When Cs₂PtH₆ (Fm3̄m) is calculated with r²SCAN, the mass density is 4.29 g cm⁻³, the E_compound − E_competing phases is -97 meV/atom and the atomisation energy per atom is 2.82 eV per atom. We ran GGA-PBE on Rb₂Cu₂TiSe₄ (P4₂/mcm) and found that its formation energy from the elements is -0.96 eV per atom. We ran GGA-PBEsol on PbGaSnH (P3m1) and found that its minimum optical phonon frequency ω_min at the Γ point (imaginary modes negative) is -44.84 1/cm. In the lab, unstrained Se (grey (trigonal), P3121) shows a band gap of 1.8 eV. When Se (Pm3̄m) (under biaxial strain of +3.6% in the (001) plane, other dimensions fixed) is calculated with PBE+SOC, the calculated Eg is 0.00 eV. Measurements on ZnGeN2 (alloy, P63mc) find a refractive index of 2.35 (film, at 632.8 nm, rutile prism coupling). When ZnGeN₂ (R3̄m) is calculated with GGA-PBEsol (remark: doubtful), the average electronic part of the relative permittivity is 8.636 and the static refractive index n(0) averaged over directions is 2.939. When Eu₂NbMoN₄ (P2/m) is calculated with GGA-PBE, the magnetic moment is 1.56 μB per atom. When LiRh₂As (Fm3̄m) is calculated with phonons alone in r2SCAN, at 300 K, the electron MFP at room temperature from r²SCAN is 16.2 nm. When MnCl₂ (I4̄2d) is calculated with r²SCAN, the magnetic moment is 0.00 μB per atom. We ran HSE06 on CaMgBeN₂ (P2₁/c) and found that its calculated minimum vertical gap between the valence and conduction bands is 3.40 eV. When EuHfZr₂N₄ (R3̄m) is calculated with r²SCAN, the mass density is 9.20 g cm⁻³, the E_compound − E_competing phases is 22 meV/atom, the atomisation energy per atom is 6.71 eV per atom and the DOS at the Fermi level is 0.28 per eV per atom. We ran GGA-PBE on Al₄SbP₃ (P4̄3m) and found that its average volume per atom is 23.0 A^3/atom. When wulfenite (PbMoO4) (I41/a) is calculated with r2SCAN+rVV10, the magnetic moment is 0.00 μB per atom. We ran r2SCAN+rVV10 on NaHgSn (P6₃/mmc) and found that its smallest principal value of ħω_p is 3.86 eV, its integrated solar absorptance A_sol of an optically flat surface is 32 %, its plasmonic figure of merit −ε′/ε″ at 1064 nm is 0.10, its R at 1064 nm is 66 %, its daylight transmittance at a film thickness of 10 nm is 16 % and its absolute reflectance anisotropy between polarizations at 1064 nm is 43 points. We ran GGA-PBEsol on W2Ag (P-3m1) and found that its mean density of states in a window of roughly ±0.2 eV centred on EF is 0.691 states/eV per atom, its mean Fermi velocity ⟨vF⟩ is 4.487 10⁵ m/s, its isotropically averaged Drude plasma energy is 5.675 eV, its in-plane Drude plasma frequency is 5.463 eV, its ωp ∥ c is 6.076 eV and its ρ0λ averaged over transport directions is 9.080 10⁻¹⁶ Ω m². Measurements on AlAs (F-43m) find an electron mobility of 294 cm²/(V s) (295 K, Hall mobility) and a hole mobility of 0.02 m²/(V s) (zincblende, 298 K). When AlAs is calculated with PBEsol on HSE06 bands + SOC, the one-third of the trace of the electron mobility tensor at room temperature is 457.4 cm2/V·s, the directionally averaged electron mobility in the plane of the applied strain at room temperature is 457.4 cm2/V·s, the out-of-plane component of the electron mobility μn under in-plane strain (300 K) is 457.4 cm2/V·s, the μp at room temperature (isotropic average) is 187.7 cm2/V·s, the 300 K average hole mobility in the plane of the applied strain is 187.7 cm2/V·s and the hole mobility perpendicular to the strained plane at room temperature is 187.7 cm2/V·s. We ran r2SCAN+rVV10 on the γ-LiBO₂ (110) surface and found that its surface ionization potential (IP) is 6.80 eV.